Calculated properties

| formula | space group | system | measured | functional | remark | result |
|---|---|---|---|---|---|---|
| FeBaS2O8 | P-3m1 | uniaxial strain ε = -0.75% along [0001] | - | PET-OMat-S (machine-learned potential) | - | E_strain 0.146 meV per atom; σ_uniaxial (tensile > 0) -0.391 GPa |
| CoNa6Se4 | P6_3mc | - | - | r²SCAN | - | site-averaged Co spin moment (incl. induced contributions) 3 μ_B |
| AgK5S2 | I4/mcm | - | - | r²SCAN | - | E_form -0.83 eV/atom |
| HgY2O4 | C2/m | - | - | HSE | - | calculated min. direct gap 3.82 eV |
| dinickel germanide | P-62m | neutral missing germanium atom (site 1 of 2), supercell size: 27 atoms, chemical potential limit: Ge-rich | - | LDA | doubtful: it includes the strain energy of another functional's geometry | energy of formation 3.16 eV |
| WIrTe4 | Cm | - | - | r²SCAN+rVV10 shifted to the HSE06 gap | - | static refractive index n(0) 4.02; optical dielectric constant 16.2; 589 nm refractive index 4.07; birefringence Δn at long wavelengths 0.705; double refraction for 589 nm light 0.964; photon energy at which the direct absorption coefficient reaches 1 μm⁻¹ 0.84 eV |
| BiSc(BO3)2 | R-3 | holes | - | HSE06 with spin–orbit coupling | - | thermopower S with 1e+18 carriers/cm³ at 900 K 826 μV/K; thermopower S with 1e+19 carriers/cm³ at 900 K 628 μV/K; thermopower S with 1e+20 carriers/cm³ at 900 K 430 μV/K; thermopower S with 1e+21 carriers/cm³ at 900 K 231 μV/K |
| Ga3InP3As | R3m | - | - | r²SCAN+SOC | - | E_form -0.43 eV/atom |
| AuMn4S8 | F-43m | - | - | r²SCAN | - | saturation magnetic polarisation J_s 0.62 T; spin polarisation at the Fermi level 99 % |
| cubic TaBiBa2O6 | - | - | TaBiBa2O6 (R-3): band gap 3.2 eV (film, 40 nm, optical absorption) | r²SCAN | - | r2SCAN band gap before spin-orbit correction 3.00 eV |
| TlMg4Mn6O15 | R32 | - | - | r²SCAN+U | - | EFG V_zz (Tl) 0.43 ×10²¹ V/m²; Tl quadrupolar asymmetry parameter η_Q 0.00 |
| MoKCs2Cl6 | Fm-3m | - | - | r²SCAN+U+rVV10 | - | maximum chlorine nuclear quadrupole resonance (NQR) frequency 9.68 MHz |
| CaSiN2 | Pbca | on the r2SCAN structure | optical gap 4.16 eV (orthorhombic, powder, diffuse reflection spectrum) | PBEsol-1/2 | - | calculated min. direct gap 5.65 eV |
| MoU3Tl2O12 | C2/m | - | - | r²SCAN+U | - | saturation magnetic polarisation J_s 0.070 T |
| Sc2Zn2O5 | R3m | neutral O vacancy (site 5 of 5), 36-atom cell, from the pure elements | - | HSE | doubtful: it includes the strain energy of another functional's geometry | energy of formation 5.35 eV |
| K3NbO2SeS | Cm | - | - | HSE | - | calculated electronic band gap 3.98 eV |
| AlPt6La2Si | Pmmn | - | - | r²SCAN | - | C_abs/V of a small sphere in water (400–700 nm) 18 μm²/μm³; C_abs/V of a small sphere in water (700–1350 nm) 5.8 μm²/μm³ |
| Ga2Ti6P | P-62m | gallium-site indium, 1 in every 6 substituted | - | r²SCAN+SOC | - | substitution energy 1.07 eV |
| manganese aluminate | Imma | T/K = 600 | - | r²SCAN+U | - | lattice contribution to the thermal conductivity 7.1 W/mK; isotopically pure lattice thermal conductivity 7.1 W/mK; κ_L at 100 nm grain size 5.3 W/mK; lattice thermal diffusivity 1.9 mm²/s; isochoric heat capacity Cv 3.81 MJ/(m³ K); heat-capacity-weighted phonon–phonon linewidth in per cent of frequency 3.3 |
| Al2ZnTa | I4/mmm | - | - | r²SCAN | - | bulk elastic modulus 142 GPa |
| Sr6ScAlB6O18 | R-3 | boron-site beryllium, at the chemical potential limit most favorable to the defect | - | r²SCAN with HSE06 band edges | - | defect formation energy with E_F halfway between the VBM and CBM 0.05 eV |
| AlBr2Cl | Amm2 | - | - | r²SCAN+rVV10 | - | electron effective mass 0.65 m₀ |
| DySrRbCl6 | P-31c | - | - | r²SCAN+rVV10 shifted to the HSE06 gap | - | static refractive index n(0) 1.61; optical dielectric constant 2.60; 589 nm refractive index 1.63; birefringence Δn at long wavelengths 0.016; double refraction for 589 nm light 0.017; Abbe number 45 |
| Ni4B3 | C2/c | - | - | r²SCAN+DMFT at 600 K with a fixed double counting | - | percentage of magnetic-ion-derived states at the poorer edge of the DMFT gap E_g, reported as 0 if E_g is zero or set by a wide band 0.00 % |
| C14H16O2 | P21 | - | - | r²SCAN with spin–orbit coupling | - | spin-splitting energy ΔE (VB) 0.00 meV; spin splitting Δ_CB 0.00 meV |
| hafnium titanate | I4_1md | - | - | r²SCAN | - | electron DOS mass m_de 9.6 m₀; effective conduction band density of states (300 K) 7.5e+20 cm⁻³; CB1–CB2 separation 0.00 eV; hole effective mass 2.0 m₀; hole DOS mass m_dh 2.2 m₀; effective density of states in the valence band at 300 K 7.9e+19 cm⁻³ |
| PtRhZr | P6_3/mmc | - | - | r²SCAN | - | calculated electronic band gap 0.00 eV |
| LaYPt2Ga2 | P-3m1 | (0001) surface, ending in La over PtGa | - | r²SCAN | - | E_vac − E_F 2.86 eV |
| MgCd2O3 | P-3m1 | at 300 K | - | r²SCAN | - | 50% thermal conductivity accumulation frequency 77 cm⁻¹; 90% thermal conductivity accumulation frequency 263 cm⁻¹ |
| Ta4SnCo2Se12 | C2/m | - | - | r²SCAN+rVV10 | - | calculated electronic band gap 0.00 eV |
| Zr5InS8 | C2/m | - | - | r²SCAN | - | C_abs/V of a small sphere in water (400–700 nm) 13 μm²/μm³; C_abs/V of a small sphere in water (700–1350 nm) 14 μm²/μm³ |
| Cs2B6H6 | Fm-3m | - | - | r²SCAN | - | ∂E_g/∂p -94.9 meV/GPa; calculated change in band gap per unit volumetric strain 1.31 eV; calculated a_V (lowest direct gap) 0.56 eV; B 13.8 GPa |